Simulation summary

compound & symmetry & case & theory & result & lab value \\
\hline
Fe2P-type Pt$_{2}$Ge & - & inner-shell 3d electrons of Ge atoms, reference: germanium, in space group 227 & r2SCAN meta-GGA & binding energy with respect to E$_{F}$ 29.39 eV; chemical shift of the core level 0.03 eV; ΔBE (initial-state contribution) 0.35 eV; final-state contribution to the CLS -0.32 eV & - \\
Al3Ni2 & Cmmm & - & HSE06 hybrid DFT & V/N 14 Å³/atom & - \\
I-42d MgSiAs$_{2}$(001) grown on Fm-3m NdN(100) & - & - & r²SCAN+rVV10 & separation work 1.38 J/m2; closest atomic contact across the interface 1.93 Å; interfacial dipole 1.88 eV & - \\
TlSbP$_{2}$Se$_{6}$ & P2$_{1}$ & - & HSE06 hybrid DFT & calculated smallest valence-to-conduction band separation at the same k-point 2.12 eV; calculated E$_{g}$^SOC 1.98 eV; calculated minimum direct band gap with spin-orbit coupling 2.02 eV & band gap = 1.68 eV (powder, diffuse reflectance) \\
As$_{2}$Cl$_{4}$F$_{6}$ & P4/n & - & r²SCAN+rVV10 & minimum arsenic–fluorine bond distance d$_{min}$ 1.72 Å; minimum arsenic–chlorine bond distance d$_{min}$ 2.07 Å & - \\
UCr$_{2}$O$_{6}$ & P-31m & - & HSE06 hybrid DFT & ω$_{max}$(Γ) in HSE06 without LO-TO splitting 777 cm-1; HSE06 I$_{IR}$ of the most intense line 4240 km/mol per formula unit; total IR intensity per unit volume (HSE06) 114.56 km/mol per Å³; HSE06-calculated ratio of the strongest infrared line's strength to the summed strength of all lines 37 % & - \\
Ga$_{2}$MgGeN$_{4}$ & Pmn2$_{1}$ & neutral V$_{Ga}$ defect & r2SCAN meta-GGA & net moment change per monovacancy (ΔM$_{vac}$) 3 μB & - \\
C6H5F3N2OS & Pnma & - & r²SCAN+rVV10 shifted to the HSE06 gap & direct absorption onset at α = 1 μm⁻¹ 3.81 eV; calculated energy difference ΔE (absorption onset minus band gap) 0.01 eV; direct absorption onset at α = 10 μm⁻¹ 4.06 eV; optical absorption coefficient for vertical transitions at a wavelength of 589 nm 0.00 per μm; ideal solar conversion efficiency of a 0.5 micron thick PV cell without phonon-assisted absorption 0.2 % & - \\
BiNdSr$_{2}$O$_{6}$ & P2$_{1}$/c & - & r2SCAN meta-GGA & electron effective mass m$_{e}$* at 11° from the (001) normal 0.51 mₑ; electron effective mass along [010] 0.54 mₑ; electron effective mass at 11° from the a axis 0.67 mₑ & - \\
Be$_{3}$ZnO$_{4}$ & I-42m & n-type carriers & HSE06+SOC & maximum PF/τ at 300 K 2.8 ×10¹⁰ W/(m K² s); maximum PF/τ at 600 K 7.7 ×10¹⁰ W/(m K² s); maximum PF/τ at 900 K 14 ×10¹⁰ W/(m K² s) & - \\
C$_{3}$H$_{10}$Cl$_{2}$N$_{2}$Pd & Pbcm & - & r²SCAN+rVV10 shifted to the HSE06 gap & direct absorption onset at α = 1 μm⁻¹ 4.46 eV; calculated energy difference ΔE (absorption onset minus band gap) 1.18 eV; direct absorption onset at α = 10 μm⁻¹ 5.49 eV; optical absorption coefficient for vertical transitions at a wavelength of 589 nm 0.00 per μm; ideal solar conversion efficiency of a 0.5 micron thick PV cell without phonon-assisted absorption 0.0 % & - \\
Pt$_{2}$BaAs$_{2}$ & P2$_{1}$/m & - & r2SCAN meta-GGA & formation energy from the elements -0.9 eV per atom & - \\